Computed values

CaGeCl₄ in P2/c, No. 13; HSE06 hybrid DFT; calculated minimum direct band gap 4.31 eV
rhombohedral CsPbF₃; HSE06 hybrid DFT; calculated minimum direct band gap 4.81 eV
Ba₂NF in Cccm, No. 66; HSE06 hybrid DFT; calculated minimum direct band gap 1.28 eV
BaHfN2 in P4/nmm; r²SCANh; calculated minimum direct band gap 2.35 eV; calculated electronic band gap Eg with SOC included 2.25 eV; volumetric mass density 7.99 g/cm³; energy above the convex hull of competing phases -118 meV/atom [measured: smallest direct gap 2.18 eV (298 K, diffuse reflectance), band gap 2.17 eV (polycrystal, optical absorption edge)]
Rb₂CuAlP₂ in P4₂/m, No. 84; HSE06 hybrid DFT; calculated minimum direct band gap 2.44 eV; volumetric mass density 3.26 g/cm³
Tl₃VO₄ in I4̄2m, No. 121; HSE06 hybrid DFT; calculated minimum direct band gap 1.57 eV
Cs₂Al₂Sb₂O₇ in P3̄m1, No. 164; HSE06 hybrid DFT; calculated minimum direct band gap 4.82 eV
NaCoO₂ in P6₃/mmc, No. 194; r²SCAN+U; calculated minimum direct band gap 2.84 eV
Na₃YF₆ in P1̄, No. 2; HSE06 hybrid DFT; calculated minimum direct band gap 8.90 eV
BaVO₃F in Pnma, No. 62; r²SCANh; calculated minimum direct band gap 4.29 eV; volumetric mass density 4.21 g/cm³
ThAg2P2 in P-3m1; HSE06 hybrid DFT; calculated minimum direct band gap 1.80 eV
CsCu₃O₂ in P2₁/m, No. 11; HSE06 hybrid DFT; calculated minimum direct band gap 2.23 eV